We ran DFT (r2SCAN) on CsNbMoO₆ (space group No. 76) and found that its electronic permittivity is 4.63, its lowest optical vibration at Γ is 32 cm⁻¹, its highest vibration at Γ, with the longitudinal shift is 929 cm⁻¹ and its mean frequency of the polar vibrations is 50 cm⁻¹.
We ran PBEsol+DMFT at 600 K, paramagnetic on MnFeScO₄ (space group No. 115) (double counting: following, kelvin: 600) and found that its paramagnet's gap by DMFT is 3.2 eV, its paramagnet's largest lasting local moment along one axis by DMFT is 4.8 μB and its largest instantaneous local moment along one axis by DMFT is 4.79 μB.
We ran r²SCAN+rVV10 on Tl2Co2Te2Cl (space group Cmmm) and found that its volume is 25 Å³/atom.
When RbAgHgS₂ (space group No. 67) is calculated with r²SCAN+rVV10 (remark: without LO-TO splitting), the top optical phonon is 330 cm-1.
We ran DFT (PBE) on scheelite lutetium orthoniobate and found that its energy of formation is -3.1 eV/atom.
We ran DFT (LDA) on RhPt₃ (space group No. 221) and found that its density of states within about 0.4 eV of the Fermi level is 1.567 states/eV per atom.
We ran DFT (PBEsol) on indium mononitride (InN) (biaxial ε∥ = -1.6%, (0001) plane) and found that its volume is 15 Å³/atom. Experimentally, unstrained InN (P63mc) has a volume of 15.39 Å³/atom (diffraction).
When ThWO₄(TeO₃) (space group No. 14) is calculated with an optimally tuned hybrid with spin-orbit coupling, the calculated band gap is 5.0 eV.
We ran diffusion Monte Carlo on cohesion (with LDA's fixed nodes) on diboron trioxide-II and found that its cohesive energy by diffusion Monte Carlo is 6.70 eV per atom. In experiments on B2O3 (phase not stated), the cohesive energy is 6.5431 eV per atom (single crystal, atomization enthalpy at 298.15 K).
We ran PBE+D3(BJ) on an atomically thin sheet of WSTe (space group No. 8) (1 ML) and found that its cleavage energy is 0.5 J/m2.
We ran PET-OMat-S (machine-learned potential) on L12 PtCu₃ (+1.2% axial strain in the [001] direction) (remark: without LO-TO splitting) and found that its top optical phonon is 225 cm-1.
When PdSbTe (space group No. 198) is calculated with r²SCAN+rVV10, the density is 8.31 g/cm³, the cohesive energy is 3.63 eV/atom and the states at Fermi level is 0.435 per eV per atom.
When alpha′-Ag₃In (space group No. 221) (biaxial ε∥ = -1.5%, (001) plane) is calculated with DFT (PBEsol) (remark: doubtful: the k-mesh, or the interpolation on it, may be too coarse), the phonon-limited resistivity at 300 K is 5 μΩ cm.
When W2O5 (space group C2/c) is calculated with r²SCAN+U, the energy of formation is -2.1 eV/atom. In the lab, W2O5 (phase not stated) shows a formation enthalpy of -337.9 kcal/mol (298 K).
When titanium orthosilicate (TiSiO₄) (space group No. 65) is calculated with DFT (PBE), the lowest optical phonon at the zone centre (negative if imaginary) is -44.10 cm⁻¹.
We ran GW (G0W0@LDA) on PbCl2 (space group Fm-3m) and found that its calculated band gap is 4.8 eV. In the lab, PbCl2 (Pnma) shows a band gap of 4.86 eV (probably a direct gap, at an unstated temperature, from optical spectra, on microcrystals embedded in NaCl).